DFT results

## PbB$_2$Se$_4$ (I422, no. 97), (100) surface plane, 3.7 Å thick
HISS+SOC results
theoretical smallest direct gap: 1.309 eV

## CBrN (I4mm, no. 107)
HSE06+BSE results
binding energy of the lowest direct exciton: 3.040 eV
energy of the lowest bright exciton: 3.780 eV
refractive index at 589 nm with excitons: 1.723

## MgMn$_3$Cr$_8$O$_{16}$ (P$\bar{4}$m2, no. 115)
Boltzmann equation in r²SCAN+U results
share of the lattice thermal conductivity that is tunnelling between modes at 300 K by the Boltzmann equation in r2SCAN+U: 1.00 %
mean width of the phonons, as a share of their frequency, at 300 K by the Boltzmann equation in r2SCAN+U: 0.50 %

## Bi$_2$In$_4$S$_9$ (P2$_1$/m, no. 11)
r²SCAN+rVV10 results
mean Bader basin volume (Bi): 23.1 Å³
mean Bader basin volume (In): 15.9 Å³
mean Bader basin volume (S): 26.9 Å³

## SrCa (P4/mmm, no. 123)
r²SCAN results
formation energy: 0.02 eV per atom

## spinel mercury chromium selenide
revTPSS results
spin moment of Cr: 2.83 μB
measured: ordered moment = 3 μB (for Cr, 2 K, saturation magnetization per Cr ion)

## LaMn$_7$O$_{12}$ (C2/m, no. 12)
HSE results
electron effective mass: 0.83 electron masses

## LuCu$_3$Fe$_4$O$_{12}$ (Im$\bar{3}$, no. 204)
HSE results
theoretical band gap: 2.04 eV

## Ti$_4$TaAl$_3$ (P4/mmm, no. 123)
r²SCAN results
states at the Fermi level per eV per atom of its element (Ti 3d): 0.95
states at the Fermi level per eV per atom of its element (Ta 5d): 0.51
states at the Fermi level per eV per atom of its element (Al 3p): 0.18

## LiVSi$_2$O$_6$ pyroxene
r²SCAN+U results
remark: without LO-TO splitting
highest zone-center phonon: 1092 cm⁻¹

## RbLiY$_2$O$_4$ (Cmcm, no. 63)
r²SCAN results
mean Bader charge (Rb): 0.80 e
mean Bader charge (Li): 0.87 e
mean Bader charge (Y): 2.16 e
mean Bader charge (O): -1.50 e

## SrEr$_2$Se$_4$ (Pnma, no. 62)
r²SCAN+rVV10 results
electron mass (along b): 0.26 m_e
electron mass (along c): 0.65 m_e
electron mass (along a): 1.0 m_e

## double perovskite La$_2$MgPtO$_6$, T/K = 300
r²SCAN results
lattice thermal conductivity (a): 5.5 W/(m K)
lattice thermal conductivity (b): 4.3 W/(m K)
lattice thermal conductivity (c): 5.5 W/(m K)

## CuZn2Ga8 (C2/m)
r²SCAN results
colour CIELAB (L*): 90
colour CIELAB (a*): 0.00
colour CIELAB (b*): -1
colour CIELAB (C*): 1

## Mg4Rh3 (I4/mmm)
r²SCAN results
absorption of a small sphere in water (400 to 700 nm): 24 μm²/μm³
absorption of a small sphere in water (700 to 1350 nm): 6.6 μm²/μm³

## LaCuAgZn$_3$ (P$\bar{6}$m2, no. 187)
r²SCAN results
bulk modulus: 88 GPa